Calculated properties

1. Ru<sub>2</sub>CaGeAs (I4mm), (100) biaxial strain, ε = +0.5%: r²SCAN+SOC computed E<sub>gap</sub> 0.00 eV
2. Cu<sub>9</sub>IrAg<sub>2</sub>Ni<sub>3</sub> (Cm): DFT (PBEsol) V/N 12.2 Å³/atom
3. HfLa<sub>2</sub>Se<sub>5</sub> (Pnma), temp. 300 K: r2SCAN meta-GGA κ<sub>lat</sub> (a axis) 1.0 W m-1 K-1, lattice thermal conductivity κ<sub>l</sub> in the b direction 1.7 W m-1 K-1, lattice thermal conductivity along the c axis 1.4 W m-1 K-1
4. SnGa4S7 (Pc), +2% biaxial strain in the (001) plane: r2SCAN meta-GGA length of lattice vector a 7.450 Å, lattice constant b 6.538 Å, c 12.45 Å, D<sub>calc</sub> 3.561 g/cm^3, mean NN distance 2.304 Å, d<sub>min</sub>(Ga–first shell) 2.221 Å; vs experiment: SnGa4S7 (Pc): a = 7.269, b = 6.361, c = 12.408 Å (293 K, X-ray diffraction, on the paper's own axes); unstrained SnGa4S7 (monoclinic, Pc): density 3.757 g/cm³ (calculated from X-ray cell)